Computed values

| formula | space group | system | experiment | functional | remark | result |
|---|---|---|---|---|---|---|
| WMoSe4 | P-6m2 | F on Se's site, site 2g at 0 0 0.37 | - | r2SCAN+rVV10 with HSE06 band edges | - | zero phonon line (electron capture at charge +1) 0.84 eV; relaxation energy (electron capture at charge +1) 0.29 eV; mean phonon energy (electron capture at charge +1) 24 meV; lower bound on the Huang Rhys factor (electron capture at charge +1) 12.1; classical barrier to nonradiative capture (electron capture at charge +1) 0.26 eV; emission peak if radiative (electron capture at charge +1) 0.55 eV |
| Na₂CaVO(PO₄)₂ | Pnma | at 300 K | - | r2SCAN+U | - | lattice thermal conductivity (a) 2.3 W/(m K); lattice thermal conductivity (b) 2.9 W/(m K); lattice thermal conductivity (c) 2.1 W/(m K) |
| BiScTe₃ | R3m | electron transport | - | HSE06 with spin–orbit coupling | - | Seebeck coefficient at 900 K (doping 1e+18 per cm³) 14 μV/K; Seebeck coefficient at 900 K (doping 1e+19 per cm³) -26 μV/K; Seebeck coefficient at 900 K (doping 1e+20 per cm³) -119 μV/K |
| (110) high-pressure uranium(VI) oxide surface | - | - | - | r²SCAN | - | surface ionization energy 7.08 eV |
| Li₃BP₂O₈ | P1̄ | - | - | r²SCAN | - | energy of formation -2.53 eV per atom |
| Y₆SeO₁₂ | R3̄ | Y interstitial (Yᵢ) | - | r2SCAN with HSE06 band edges | further charges may be stable | zero phonon line (electron capture at charge +3) 2.88 eV; classical barrier to nonradiative capture (electron capture at charge +3) 0.07 eV |
| RbLiCeO₃ | Cmcm | - | - | HSE | - | calculated band gap 4.25 eV |
| MgAg₂Sn | P4/mmm | - | - | PBEsol+SOC | - | volume 18.9 Å³ per atom |
| Mn₃Fe | I4/mmm | - | - | r²SCAN | - | bulk modulus 101 GPa |
| Ba₃La₃AlGa₂Si₃ | C2 | on the lattice of Ca3La3AlGa2Si3 | - | GGA-PBEsol | without LO-TO splitting | top optical phonon 377 cm⁻¹ |
| Ca₃IrAg | Fmmm | - | - | r²SCAN | - | states at the Fermi level 0.43 per eV per atom |
| La₃CuGeSe₇ | P6₃ | - | volume 25.46 Å³/atom (diffraction) | r2SCANh | - | volume 25.9 Å³ per atom |
| Fd-3m YPt2(100) on I41/a BaWO4(001) | - | - | - | r2SCAN+rVV10 with HSE06 band edges | this method failed a lab check: a barrier's change between two metals on one substrate | electron barrier 1.66 eV; hole barrier 4.55 eV |
| BaMg₂RhIn | P4/mmm | - | - | r²SCAN | metallic, and in good metals electrons carry most of the heat | bulk over shear modulus 1.92; longitudinal sound speed 4.18 km/s; transverse sound speed 2.32 km/s; mean sound speed 2.58 km/s; Debye temperature 256 K; minimum lattice thermal conductivity 0.55 W/(m K) |
| HfTiC2 | R-3m | - | - | r2SCAN+rVV10 | - | energy of formation -1.02 eV per atom |
| ordered ZnSe₀.₅S₀.₅ | R3m | - | - | G0W0 with spin-orbit coupling | - | calculated band gap 2.89 eV |
| I41/amd LuVO4(110) on Pnnm PtO2(110) | - | - | - | r2SCAN+rVV10 with HSE06 band edges | - | valence offset (film less substrate) -0.99 eV; conduction offset (film less substrate) 1.32 eV |
| Zr2TaMn | P4mm | - | - | r²SCAN | - | mean Bader charge (Zr) 0.56 e; mean Bader charge (Ta) -0.09 e; mean Bader charge (Mn) -1.02 e |
| RbNaPtF6 | P312 | - | - | GGA-PBEsol | - | elastic constant C33 26.70 GPa; elastic constant C44 11.71 GPa; Poisson's ratio (Hill average) 0.323; longitudinal speed of sound in a polycrystal 2.856 km/s; transverse speed of sound in a polycrystal 1.462 km/s; elastic Debye temperature 184.4 K |
| In₄NPSb₂ | R3m | +3% biaxial strain in the (0001) plane, other dimensions held | - | DFT-LDA | - | density of states within about 0.2 eV of the Fermi level 0.145 states/eV per atom; energy relative to the unstrained cell 17.63 meV/atom; mean in-plane stress, positive in tension 3.321 GPa |
| HfVMn₂ | Fm3̄m | - | - | r²SCAN | - | sizes of spin moments (with spin-orbit coupling, Hf) 0.30 μB; sizes of spin moments (with spin-orbit coupling, V) 2.27 μB; sizes of spin moments (with spin-orbit coupling, Mn) 3.07 μB; net spin moment (with spin-orbit coupling) 2.76 μB per formula unit |
| Pt3Ge2Si2 | C2/m | - | - | r²SCAN | - | reflectance (450 nm) 49 %; reflectance (550 nm) 55 %; reflectance (633 nm) 55 %; reflectance (650 nm) 54 % |
| SrSnP | P4/nmm | (100) surface, ending in half a plane of SrSnP over SrSnP | - | r2SCAN+rVV10 | - | work function 3.53 eV |
| Al2CTe | I-42d | - | - | r²SCAN | - | lowest optical phonon at the zone centre (negative if imaginary) 119.7 cm⁻¹; mean lattice thermal conductivity at 300 K 20.41 W/(m K); lattice thermal conductivity across the c axis at 300 K 19.86 W/(m K); lattice thermal conductivity along the c axis at 300 K 21.51 W/(m K); mean lattice thermal conductivity at 300 K with a single isotope of each element 21.70 W/(m K) |
| Zr₃Nb | Cmcm | - | - | r²SCAN | - | resistivity times mean free path along worst axis 17.0 ×10⁻¹⁶ Ω m² |
| Li₂PbTa₂O₇ | I4/mmm | - | - | HSE | - | calculated band gap 3.51 eV |
| potassium lanthanum sulfide | R3̄m | Ba incorporated on the K sublattice (Ba_K) | - | HSE | - | transition level above valence band (+1/0) 3.42 eV; transition level below conduction band (+1/0) 0.07 eV |
| YRhZn₂ | Cmcm | - | - | r²SCAN | - | plasma frequency 4.45 eV; rms Fermi velocity 5.04 ×10⁵ m/s; resistivity times mean free path 13.7 ×10⁻¹⁶ Ω m²; lowest plasma frequency 2.63 eV; highest plasma frequency 5.23 eV; resistivity times mean free path along best axis 9.96 ×10⁻¹⁶ Ω m² |
| YZr₃Ir₂ | Pmc2₁ | - | - | r²SCAN | - | redness a* less yellowness b* -2.8 |
| ZrZnGe₂ | P4/nmm | - | - | r²SCAN | - | electrons per atom (filled shells, Zr 4d) 3.3; band centre from the Fermi level (filled shells, Zr 4d) -2.85 eV; electrons per atom (filled shells, Zn 3d) 9.9; band centre from the Fermi level (filled shells, Zn 3d) -8.35 eV; electrons per atom (filled shells, Ge 4s) 1.4; band centre from the Fermi level (filled shells, Ge 4s) -9.12 eV |
| LaTeBr | P4/nmm | on the lattice of LaTeCl | - | GGA-PBEsol | - | lowest optical phonon at the zone centre (negative if imaginary) 62.32 cm⁻¹ |
| Mn₅Al | Cmmm | - | - | r²SCAN | - | mean Bader charge (Mn) -0.12 e; mean Bader charge (Al) 0.60 e |